DFT results

ZnS (space group R3m)
functional: DFT (PBEsol)
static dielectric constant: 9
experiment: ZnS (zincblende, F-43m): static permittivity = 8.1

CaFe2O4-type SrIn₂O₄
functional: DFT (r2SCAN)
static dielectric constant: 13
experiment: static permittivity = 11.2 (polycrystal, infrared reflectivity)

Sr₃AgBiO₆ (space group R3̄c, #167)
functional: DFT (r2SCAN)
static dielectric constant: 15

KIrO₂ (space group P6₃/mmc, #194)
functional: DFT (PBEsol)
static dielectric constant: 9

Hf₇TiO₁₆ (space group P1̄, #2)
functional: r2SCANh
static dielectric constant: 20

YAsS₃ (space group Ama2, #40)
functional: r2SCAN and r2SCAN+rVV10
static dielectric constant: 10

RbZn₂BO₃Cl₂ (space group R32, #155), at 3 GPa
functional: DFT (PBEsol)
static dielectric constant: 5

TaNbN2 (space group Imm2), -2% biaxial strain in the (001) plane
functional: DFT (PBEsol)
remark: doubtful
static dielectric constant: 23

Ba₄PI₄Br (space group C2/m, #12), (100) biaxial strain, ε = -0.8%
functional: DFT (r2SCAN)
static dielectric constant: 8

Al5P2AsN2 (space group I-4m2), at 6 GPa
functional: DFT (r2SCAN)
static dielectric constant: 11

KTlBr₄ (space group Pnna, #52)
functional: r2SCAN and r2SCAN+rVV10
static dielectric constant: 7

wurtzite-derived Mg₂SbN₃ (space group Cmc2₁, #36)
functional: hybrid DFT (HSE06)
static dielectric constant: 9